NiMn₄F₁₀ [P4₂/mnm]; r²SCAN+U; volume: 12.8 Å3/atom
YRhSb (110) surface [F4̄3m]; r²SCAN; E_vac − EF: 3.54 eV
hexagonal-diamond germanium; r²SCAN; wavenumber of the lowest-lying optical phonon at the Brillouin zone centre (negative if imaginary): 56.29 1/cm
LiPtAl2 [Fm-3m]; PBEsol (remark: without LO-TO splitting); highest phonon wavenumber at q = 0 (without LO–TO splitting): 431 1/cm
BiCuO₂ [P2₁/m]; r²SCAN+D4; net magnetization: 0.00 μ_B/atom
KPtSi [P4/nmm]; r²SCAN; volume: 24.3 Å3/atom
potassium germyl (KGeH₃) [R3m]; HSE06; calculated electronic band gap: 3.68 eV
(SOBr₂)(SO₂Cl₂) [P1̄]; r²SCAN+D4; net magnetization: 0.00 μ_B/atom
LiZnCoF₆ [P4₂nm]; r²SCAN+U; formation energy per atom: -2.54 eV/atom
CsMoN2 [Fd-3m]; r²SCAN; formation energy per atom: -0.59 eV/atom
LiMnF₄ [P2₁/c], element: Li; r²SCAN+U; hull distance of the fully Li-depleted structure: 43 meV atom⁻¹
Cd₄CoI₁₀ [I4̄]; r²SCAN+U; density ρ: 3.10 g/cc; decomposition energy (negative if stable): 20 meV atom⁻¹
K₃CuS₂ [Ibam]; HSEsol; calculated Eg^dir: 3.03 eV; density ρ: 2.26 g/cc; decomposition energy (negative if stable): 78 meV atom⁻¹
Be2C [Fm-3m], +1.5% biaxial strain in the (001) plane; PET-OMat-S (machine-learned potential); volume: 7.0 Å3/atom [experimental value: unstrained Be2C (Fm-3m): volume = 6.77 Å³/atom (diffraction)]
half-Heusler magnesium silver antimonide; r²SCAN; Drude plasma frequency calculated with r2SCAN: 2.46 eV; 300 K resistivity of 8-nm-wide square nanowires calculated with the r²SCAN functional: 82.3 uOhm cm; phonon-limited resistivity at 77 K from the Ziman formula (r2SCAN): 6.63 uOhm cm; r2SCAN phonon-limited TCR at 300 K: 0.35 % per K; Drude relaxation time at 300 K: 24.4 fs; ρ_max/ρ_min over crystal directions in r2SCAN: 1
Li₂ZnPb [F4̄3m]; r²SCAN; net magnetization: 0.00 μ_B/atom